According to rVV10, N (P4₂/mnm) (P = 4 GPa) has a calculated band-gap energy of 5.5 eV. As measured, N2 (Pa-3) has an optical gap of 8.5 eV (film, 6 K, VUV absorption).
According to HSE06, ThSrBa₂Te₇ (Imm2) has a calculated band-gap energy of 0.7 eV.